Calculations on ZnMnO2F2 [Cmmm] with r2SCAN+rVV10 yield a formation energy of -2.06 eV per atom.
With HSE06, we obtain for Sc₂Sr₃Li₂O₅Te₂ [I4/mmm] a theoretical least direct gap of 3.54 eV and a theoretical band gap with spin-orbit coupling of 2.95 eV.
Calculations on Mg2InGa2 [P4/mbm] with r2SCAN yield a theoretical band gap of 0.00 eV.
With r2SCAN, we obtain for Ga₇Zn [Fm3̄m] a permittivity at 633 nm (ε1) of -63 and a permittivity at 633 nm (ε2) of 17.
With r2SCAN+rVV10, we obtain for amorphous Al54La46 oxynitride with 14% N (remark: a learned potential made the glass) a Cahill-Pohl minimum thermal conductivity at 300 K of 0.90 W/(m K), a Cahill-Pohl minimum thermal conductivity at high temperature of 1.0 W/(m K), a longitudinal speed of sound of 5.28 km/s and a transverse speed of sound of 2.70 km/s.
With HSE06, we obtain for Cu4ScInAl2S4Se4 [C2] a formation energy of -0.91 eV per atom.
With HSE06+SOC, we obtain for HgAg₂GeTe₃Se [Cm] a undoped Seebeck coefficient (third, 300 K) of -454 μV/K, a undoped Seebeck coefficient (third, 600 K) of -288 μV/K and a undoped Seebeck coefficient (third, 900 K) of -212 μV/K.
With r2SCAN, we obtain for IrY₃O₇ [Cmcm] a mean Bader charge (Y) of 2.25 e, a mean Bader charge (Ir) of 2.09 e and a mean Bader charge (O) of -1.27 e.
With r2SCAN+rVV10 with HSE06 band edges, we obtain for F-43m CdTe(100) on C2/m CuNbO3(110) a valence offset (film less substrate) of 1.17 eV and a conduction offset (film less substrate) of 0.22 eV.
Calculations on LiHSeO₃ [P2₁2₁2₁] with r2SCAN yield an elastic constant (C11) of 28.7 GPa, an elastic constant (C12) of 18.4 GPa, an elastic constant (C13) of 10.8 GPa, an elastic constant (C22) of 45.9 GPa, an elastic constant (C23) of 12.6 GPa and an elastic constant (C33) of 64.2 GPa.
With r2SCAN+rVV10, we obtain for the (11-20) surface of MgSnCoF6 [P312] (10.6 Å film) (remark: doubtful: it includes the strain energy of another functional's geometry) a surface energy of 0.52 J/m².
Calculations on C₅H₆O₄Zn [P2/c] with r2SCAN+rVV10 yield a volume of 9.1 Å³ per atom. In the lab, C5H6O4Zn (P2/c) shows a volume of 9.66 Å³/atom (293 K, diffraction).
With r2SCAN, we obtain for ZnPtLa₂ [P2₁/m] a volume of 26.3 Å³ per atom.
With PBEsol, we obtain for Co₃Rh₂ [I4/mmm] (at p = 4 GPa) a volume of 11.5 Å³ per atom.
Calculations on LiRbKAs [F-43m] with HSE06 yield a formation energy of -0.10 eV per atom.
Calculations on Ir₄Rh₂Co₃ [C2/m] with r2SCAN yield a theoretical band gap with spin-orbit coupling of 0.00 eV.
With r2SCAN, we obtain for Al₂Ir₂CoHf₂Mg [P4̄m2] an electrons per atom (filled shells, Al 3p) of 2.6 and a band centre from the Fermi level (filled shells, Al 3p) of -3.38 eV.
Calculations on RhTeI [C2/m] with r2SCAN+rVV10 yield a field gradient Vzz (Rh) of -2.22 ×10²¹ V/m², a field gradient's asymmetry (Rh) of 0.43, a field gradient Vzz (Te) of -11.8 ×10²¹ V/m², a field gradient's asymmetry (Te) of 0.83, a field gradient Vzz (I) of 14.5 ×10²¹ V/m² and a field gradient's asymmetry (I) of 0.13.
Calculations on Au₄AgSb [Cmmm] with r2SCAN yield a colour CIELAB (L*) of 86, a colour CIELAB (a*) of -2, a colour CIELAB (b*) of 4 and a colour CIELAB (C*) of 5.
Calculations on a SrO(100) (Fm3̄m)/KZnF₃(100) (Pm3̄m) junction with r2SCAN+rVV10 yield a work of separation of 1.05 J/m², a shortest distance across of 2.06 Å and an interface dipole of -2.18 eV.
Calculations on AlIn₃O₆ [R3̄] with r2SCAN yield a field gradient Vzz (In) of -5.26 ×10²¹ V/m², a field gradient's asymmetry (In) of 0.49, a quadrupole coupling size (In) of 98.2 MHz and a highest NQR line (In) of 16.0 MHz.
With r2SCAN, we obtain for a film of HfGe₂ on AlGaN₂(0001) an interface energy of 1.34 J/m².
With r2SCAN, we obtain for the (112̄0) surface plane of V₃Ta₂Si [P6₃/mmc] (half a layer of V termination above Ta₂VSi) a tensile surface stress averaged over directions of 2.7 N/m.
Calculations on In₄FeMg [Pmma] with r2SCAN yield a theoretical band gap of 0.00 eV.
With MACE-MPA-0 (machine-learned potential), we obtain for CoTi₂ [I4/mcm] a formation energy of -0.28 eV per atom.
Calculations on the (100) surface plane of Cs₄B₉S₉ [P1̄] (Cs₃S termination above S) with r2SCAN yield a surface energy of 0.11 J/m².
With r2SCAN with HSE06 band edges, we obtain for interstitial O in BiBO3 [P21/c] (remark: further charges may be stable) a zero phonon line (electron capture at charge -1) of 3.11 eV, a relaxation energy (electron capture at charge -1) of 1.47 eV, a mean phonon energy (electron capture at charge -1) of 70 meV, a classical barrier to nonradiative capture (electron capture at charge -1) of 0.46 eV, an emission peak if radiative (electron capture at charge -1) of 1.64 eV and an emission width at 300 K (electron capture at charge -1) of 0.81 eV.
Calculations on TiLiK₂Br₆ [P2₁/c] with r2SCAN+U+rVV10 yield a magnetisation of 0.042 T.
With r2SCAN+rVV10, we obtain for MgSb₂I₂ [P3̄m1] a bulk modulus of 19 GPa.
Calculations on type-I clathrate Si [Pm-3n] with r2SCAN yield a gap slope with pressure of -32.3 meV/GPa, a theoretical gap slope with log volume of 2.65 eV, a theoretical least direct gap slope with log volume of 2.61 eV and a hydrostatic bulk modulus of 82.3 GPa. In the lab, Si (Fd-3m) shows a pressure slope of the gap of -14.1 meV/GPa and a bulk modulus of 98 GPa (isothermal).
Calculations on Ca₂Sr₂Sb₂S [I4/mmm] (same cell size and shape as Sr₂Ca₂Bi₂S) with r2SCAN yield a lowest optical phonon at the zone centre (negative if imaginary) of 45.30 cm⁻¹.
With r2SCAN, we obtain for the (100) surface plane of ZnCdSbAs [P2₁/c] a surface energy of 0.43 J/m².